Q: What does r2SCAN+rVV10 give for C₁₃H₁₇Cl₂NO (P2₁)?
A: The energy separation ΔE to the next valence band is 0.00 eV.

Q: What does r2SCAN with HSE06's opening give for amorphous SiO2/largely crystalline HfO2 with an oxide layer of 75% Zr and 25% Ge (remark: a learned potential made the glass)?
A: The computed slab band-gap energy is 5.049 eV.

Task: estimate the r2SCAN+rVV10 result for O-ended delafossite-structured PtCoO₂(0001) with a Rh(111) overlayer.
Answer: reversible work per unit area to separate the interface into two free surfaces 3.15 J/m², effective work of adhesion min(W_sep, 2γ_metal) 3.15 J/m², Young's contact angle 80 degrees and interlayer distance at the interface 1.99 Å

Q: What does DD-RSH-CAM with spin-orbit coupling give for thorium(IV) silicate (I4₁/amd)?
A: The computed bandgap is 8.7 eV.

Task: estimate the r2SCAN+rVV10 result for Sn₂O(C₄O₄)·H₂O (C2/m).
Answer: average QTAIM charge of Sn 1.47 e, average QTAIM charge of H 0.64 e, average QTAIM charge of C 0.87 e and average QTAIM charge of O -1.29 e

Q: What does r2SCAN+U give for CoIn₃Na₃O₈ (R3̄m)?
A: The in-plane (ab) hole effective mass is 1.7 mₑ.

Task: estimate the r2SCAN+rVV10 with HSE06 band edges result for a F_S center in BiInS₃ (Pnma) (Wyckoff position 4c at (0.5, 0.25, 0.12)).
Answer: charge-state transition level (1+/0) referenced to the VBM 2.17 eV and charge-state transition level (1+/0) under the CBM 0.01 eV

Q: What does r2SCAN-L give for ordered Ta₀.₅Nb₀.₅N (Pmma) (periodic 1/1 multilayer)?
A: The average DOS within approximately ±0.4 eV of the Fermi level is 0.185 states/eV per atom.

Task: estimate the r²SCAN result for Al₂ScY₂ (P4/mbm).
Answer: ε_2 at 0.5 eV excluding the intraband (Drude) term 57, ε_2 at 0.75 eV excluding the intraband (Drude) term 57, ε_2 at 1 eV excluding the intraband (Drude) term 51, ε_2 at 1.25 eV excluding the intraband (Drude) term 31, ε_2 at 1.5 eV excluding the intraband (Drude) term 17 and ε_2 at 2 eV excluding the intraband (Drude) term 9.1

Q: What does HSE give for Hf migration by the interstitial mechanism in ZnO (wurtzite, charge +4) (remark: this method missed its lab check)?
A: The migration barrier in the (0 0 1) plane is 1.94 eV.

Q: What does r2SCAN+rVV10 give for C₈H₈ClCuN₂ (P1̄)?
A: The energy above hull (E_hull) is 170 meV atom⁻¹, the atomization energy per atom is 4.90 eV atom⁻¹ and the density is 1.82 g/cm³.

Q: What does r²SCAN give for AsO₇P₂ (P1) (remark: signs depend on the cell's orientation)?
A: The second-order non-linear optical coefficient d13 is -4.19 pm/V, the second-order non-linear optical coefficient d11 is -2.05 pm/V, the second-order non-linear optical coefficient d31 is 1.60 pm/V, the second-order non-linear optical coefficient d12 is -1.12 pm/V, the second-order non-linear optical coefficient d23 is -1.07 pm/V and the second-order non-linear optical coefficient d16 is -0.81 pm/V.

Task: estimate the r²SCAN result for Pd₅ScZr₄ (P4/mmm).
Answer: intraband plasma frequency 5.09 eV, RMS Fermi velocity 4.49 ×10⁵ m/s, ρ·λ 9.18 ×10⁻¹⁶ Ω m², minimum plasma frequency 4.22 eV, max. plasma freq. 5.48 eV and best-axis ρλ 7.93 ×10⁻¹⁶ Ω m²

Task: estimate the r²SCAN result for Ba₂F₆OTi (Cc).
Answer: averaged Ba self-IFC 100 N/m, averaged Ti self-IFC 468 N/m, averaged O self-IFC 242 N/m and averaged F self-IFC 92 N/m

Q: What does r²SCAN give for AgF₆Hf (Fm3̄m)?
A: The volume magnetization μ_0M is 0.078 T.

Task: estimate the r²SCAN result for Co₂Ni₃ (R3̄m).
Answer: small-sphere absorption in water over the 400–700 nm range 13 μm²/μm³ and small-sphere absorption in water over the 700–1350 nm range 3.4 μm²/μm³

Task: estimate the SCAN result for S₃Zr₂ (C2/m).
Answer: average DOS within approximately ±0.2 eV of the Fermi level 0.465 states/eV per atom

Task: estimate the r2SCAN+rVV10 result for BiS2 (C2/m).
Answer: computed bandgap 1.3 eV
When it is measured, the optical gap is 1.1 eV (at an unstated temperature, by UV-Vis-NIR spectroscopy).

Task: estimate the r2SCAN+rVV10 result for Ag₃Cs₂RbSb₂ (R3̄m).
Answer: in-plane electron effective mass m*_ab 0.32 mₑ and electron mass parallel to the c-axis 1.4 mₑ

Task: estimate the HSE result for a Na_Ca center in ordered Ba₀.₅Ca₀.₅S (P6₃/mmc) (site fraction 1/8) (remark: doubtful: it includes the strain energy of another functional's geometry).
Answer: ΔE_sub 4.3 eV

Q: What does r²SCAN give for Au₂Se₂Y₇ (Imm2)?
A: The C11 is 106 GPa, the C12 is 57.6 GPa, the C13 is 45.4 GPa, the C22 is 113 GPa, the C23 is 40.5 GPa and the C33 is 99.6 GPa.

Task: estimate the r²SCAN result for a V_Ni⁰ center in NdNi₂Si₂ (I4/mmm) (Ni-rich regime).
Answer: E_f 1.7 eV

Task: estimate the r2SCAN+rVV10 result for F₇MoNO (P1).
Answer: density 3.51 g/cm³, E_hull (compound itself excluded from the hull) -20 meV atom⁻¹ and atomization energy per atom 4.05 eV atom⁻¹

Task: estimate the r²SCAN result for CuInNiZr (F4̄3m).
Answer: average Bader volume of Zr 14.0 Å³, average Bader volume of Ni 15.9 Å³, average Bader volume of Cu 14.9 Å³ and average Bader volume of In 18.3 Å³